aluminum (Al) (at 10 GPa) was studied in DFT (PBE), where its mean linear thermal expansion coefficient at 300 K equals 12.14 10⁻⁶/K, its mean Grüneisen parameter at 300 K equals 1.785, its heat capacity at constant pressure at 300 K equals 22.61 J/(mol K) and its entropy at 298.15 K equals 23.06 J/(mol K). Experiment gives Al (Fm-3m) at ambient pressure a standard entropy of 28.3 J/(mol K) (298.15 K). Experiment gives Al (fcc, Fm-3m) at ambient pressure a linear thermal expansion coefficient of 23.5 10⁻⁶/K (273 to 373 K), a Grüneisen parameter of 2.17 and a heat capacity of 24.4 J/(mol K) (298 K). B3 aluminium phosphide (AlP) was studied in DFT (PBE), where its mean linear thermal expansion coefficient at 300 K equals 3.587 10⁻⁶/K, its mean Grüneisen parameter at 300 K equals 0.541, its heat capacity at constant pressure at 300 K equals 41.54 J/(mol K) and its entropy at 298.15 K equals 42.28 J/(mol K). When AlP (F-43m) is measured, the linear thermal expansion coefficient is 4.5 10⁻⁶/K (300 K), the heat capacity is 10 cal/(mol K) (298 K) and the standard entropy is 47 J/(mol K) (zinc blende, 298 K). Within PET-OMAD-S (machine-learned potential), platinum (Pt) (at 2.5 GPa) is found to have a mean linear thermal expansion coefficient at 300 K of 9.153 10⁻⁶/K, a mean Grüneisen parameter at 300 K of 2.837, a heat capacity at constant pressure at 300 K of 24.70 J/(mol K) and an entropy at 298.15 K of 39.87 J/(mol K). Experiment gives Pt (Fm-3m) at ambient pressure a linear thermal expansion coefficient of 9 10⁻⁶/K (at STP) and a heat capacity of 25.9 J/(mol K) (historical 1819 measurement). Experiment gives Pt (fcc, Fm-3m) at ambient pressure a Grüneisen parameter of 2.54 (298 K, from expansion, compressibility and heat capacity) and a standard entropy of 41.8 J/(mol K) (298 K). NaLi7Se4 (space group P-43m) was studied in PET-OMAD-S (machine-learned potential), where its mean linear thermal expansion coefficient at 300 K equals 25.11 10⁻⁶/K, its mean Grüneisen parameter at 300 K equals 1.229, its heat capacity at constant pressure at 300 K equals 274.6 J/(mol K) and its entropy at 298.15 K equals 328.3 J/(mol K). CsCl-type nickel monoaluminide (NiAl) was studied in DFT (PBE), where its mean linear thermal expansion coefficient at 300 K equals 12.83 10⁻⁶/K, its mean Grüneisen parameter at 300 K equals 1.967, its heat capacity at constant pressure at 300 K equals 46.48 J/(mol K) and its entropy at 298.15 K equals 53.50 J/(mol K). When it is measured, the linear thermal expansion coefficient is 14.5 10⁻⁶/K (mean up to 600 C), the heat capacity is 45.9 J/(mol K) (300 K) and the standard entropy is 54.1 J/(mol K) (cubic, 298 K). Within DFT (PBE), rock-salt sodium fluoride (NaF) (space group No. 225) is found to have a mean linear thermal expansion coefficient at 300 K of 33.73 10⁻⁶/K, a mean Grüneisen parameter at 300 K of 1.588, a heat capacity at constant pressure at 300 K of 47.70 J/(mol K) and an entropy at 298.15 K of 52.96 J/(mol K). As measured, it has a linear thermal expansion coefficient of 36 10⁻⁶/K (NaCl type), a Grüneisen parameter of 1.51 (NaCl structure, from thermal data), a heat capacity of 46.85 J/(mol K) (298 K) and a standard entropy of 51.3 J/(mol K) (villiaumite). copper (Cu) was studied in PET-OMAD-S (machine-learned potential), where its mean linear thermal expansion coefficient at 300 K equals 15.73 10⁻⁶/K, its mean Grüneisen parameter at 300 K equals 2.082, its heat capacity at constant pressure at 300 K equals 24.19 J/(mol K) and its entropy at 298.15 K equals 31.73 J/(mol K). In the lab, it shows a linear thermal expansion coefficient of 17 10⁻⁶/K (cubic, 298 K), a Grüneisen parameter of 1.96 (fcc, 298 K, from expansion, compressibility and heat capacity), a heat capacity of 24.8 J/(mol K) (300 K) and a standard entropy of 33.1 J/(mol K) (fcc, 298 K). Within DFT (PBEsol), defect chalcopyrite cadmium indium telluride (CdIn2Te4) is found to have a mean linear thermal expansion coefficient at 300 K of 9.509 10⁻⁶/K, a mean Grüneisen parameter at 300 K of 0.635, a heat capacity at constant pressure at 300 K of 171.22 J/(mol K) and an entropy at 298.15 K of 331.17 J/(mol K). La2PTe (space group No. 123) was studied in PET-OMAD-S (machine-learned potential), where its mean linear thermal expansion coefficient at 300 K equals 18.30 10⁻⁶/K, its mean Grüneisen parameter at 300 K equals 2.689, its heat capacity at constant pressure at 300 K equals 101.12 J/(mol K) and its entropy at 298.15 K equals 170.92 J/(mol K). Within DFT (PBEsol), ordered YSe0.5S0.5 (space group No. 123) is found to have a mean linear thermal expansion coefficient at 300 K of 12.43 10⁻⁶/K, a mean Grüneisen parameter at 300 K of 1.952, a heat capacity at constant pressure at 300 K of 48.50 J/(mol K) and an entropy at 298.15 K of 67.70 J/(mol K). zinc-blende InSb (space group F-43m) was studied in DFT (PBEsol), where its mean linear thermal expansion coefficient at 300 K equals 5.285 10⁻⁶/K, its mean Grüneisen parameter at 300 K equals 0.583, its heat capacity at constant pressure at 300 K equals 48.50 J/(mol K) and its entropy at 298.15 K equals 88.82 J/(mol K). As measured, it has a linear thermal expansion coefficient of 4.9 10⁻⁶/K (zincblende, 300 K), a Grüneisen parameter of 0.5 (298 K), a heat capacity of 49.4 J/(mol K) (cubic, 300 K) and a standard entropy of 86.2 J/(mol K) (298.15 K, evaluated compilation). inverse perovskite Sr3PbO was studied in DFT (PBEsol), where its mean linear thermal expansion coefficient at 300 K equals 16.20 10⁻⁶/K, its mean Grüneisen parameter at 300 K equals 1.530, its heat capacity at constant pressure at 300 K equals 121.75 J/(mol K) and its entropy at 298.15 K equals 204.25 J/(mol K). rock-salt titanium monocarbide (TiC) was studied in PET-OMAD-S (machine-learned potential), where its mean linear thermal expansion coefficient at 300 K equals 4.189 10⁻⁶/K, its mean Grüneisen parameter at 300 K equals 1.190, its heat capacity at constant pressure at 300 K equals 35.00 J/(mol K) and its entropy at 298.15 K equals 25.90 J/(mol K). Measurements on it find a linear thermal expansion coefficient of 7.8 10⁻⁶/K (NaCl type, 283 to 373 K), a heat capacity of 33.9 J/(mol K) (300 K) and a standard entropy of 24.2 J/(mol K) (298 K). Within DFT (PBEsol), rock-salt calcium sulphide (CaS) (space group No. 225) is found to have a mean linear thermal expansion coefficient at 300 K of 13.45 10⁻⁶/K, a mean Grüneisen parameter at 300 K of 1.461, a heat capacity at constant pressure at 300 K of 46.80 J/(mol K) and an entropy at 298.15 K of 55.70 J/(mol K). When CaS (Fm-3m) is measured, the linear thermal expansion coefficient is 17 10⁻⁶/K (rock salt, 298 K), the heat capacity is 47.4 J/(mol K) (single crystal, 298 K) and the standard entropy is 13.5 cal/(mol K) (crystalline solid, 298.15 K, low-temperature calorimetry). body-centered cubic barium metal (Ba) was studied in PET-OMAD-S (machine-learned potential), where its mean linear thermal expansion coefficient at 300 K equals 33.76 10⁻⁶/K, its mean Grüneisen parameter at 300 K equals 0.985, its heat capacity at constant pressure at 300 K equals 25.55 J/(mol K) and its entropy at 298.15 K equals 62.65 J/(mol K). Experiment gives it a linear thermal expansion coefficient of 19 10⁻⁶/K (mean, mostly over 0-100 C), a Grüneisen parameter of 0.86 (bcc), a heat capacity of 28.1 J/(mol K) (298.15 K, evaluated compilation) and a standard entropy of 62.8 J/(mol K) (bcc, 298 K). Within DFT-LDA, NaCl-type sodium iodide (NaI) is found to have a mean linear thermal expansion coefficient at 300 K of 36.38 10⁻⁶/K, a mean Grüneisen parameter at 300 K of 1.732, a heat capacity at constant pressure at 300 K of 51.56 J/(mol K) and an entropy at 298.15 K of 93.98 J/(mol K). Experiment gives it a linear thermal expansion coefficient of 45.5 10⁻⁶/K (NaCl structure, 290 K, optical interference), a Grüneisen parameter of 1.66 (NaCl structure, 298 K, thermodynamic), a heat capacity of 52.1 J/(mol K) (298 K) and a standard entropy of 98.53 J/(mol K) (298 K).